Crystal; Symmetry; System; observed; Functional; Remark; Highest zone-center phonon frequency [cm⁻¹]
Am1 Cl2; #14; -; -; r2SCAN; "doubtful; without LO-TO splitting"; 219
Au1 Bi1 O3; #62; -; -; r2SCAN+rVV10; without LO-TO splitting; 619
Al1 Ga3 O8 Ti1; #8; at 15 GPa; -; PBEsol; without LO-TO splitting; 859
inverse spinel nickel ferrite; #74; -; NiFe2O4 (inverse spinel, Fd-3m): highest zone-centre phonon = 704 cm⁻¹ (single crystal, 300 K, polarized Raman spectroscopy); PBEsol; without LO-TO splitting; 622
Bi1 Sc1 Se3; #11; -; -; PBEsol; without LO-TO splitting; 270
B4 Mo3; #71; on the lattice of Ta3B4; -; PET-OMat-S (machine-learned potential); without LO-TO splitting; 668
O7 Sc1 Si2 Y1; #5; -; -; r2SCAN; without LO-TO splitting; 1066
Ge1 K1 N1 O1; #59; -; -; MACE-MPA-0 (machine-learned potential); without LO-TO splitting; 611
In2 Mg2 S1 Se4; #164; -; -; r2SCAN+rVV10; without LO-TO splitting; 313
YVO2(SeO3)2; Aem2; -; -; r2SCAN; "has imaginary modes; without LO-TO splitting"; 1021
BeCdGe2As4; I-4; -2% uniaxial strain along [001]; -; PET-OMat-S (machine-learned potential); without LO-TO splitting; 469
Al4 Co5 Ni1 Ti2; #139; -; -; PET-OMat-S (machine-learned potential); without LO-TO splitting; 357